Q: What unit cell volume has been measured for Na3Fe2SbO6 (C2/m, 24 atoms per cell, 298 K, diffraction)?
A: 270.7 Å³.

Task: give the experimental result for CrGeTe3 (trigonal R-3 layered, R-3, hexagonal axes, Z = 6, single crystal, hexagonal setting, literature diffraction).
Answer: unit cell volume 830.1 Å³

Task: give the experimental result for LaRuPO (tetragonal ZrCuSiAs type, P4/nmm, 8 atoms per cell, powder X-ray diffraction).
Answer: unit cell volume 137.8 Å³

Task: give the experimental result for Fe3Pt (L1_2, Pm-3m, Z = 1).
Answer: unit cell volume 52.73 Å³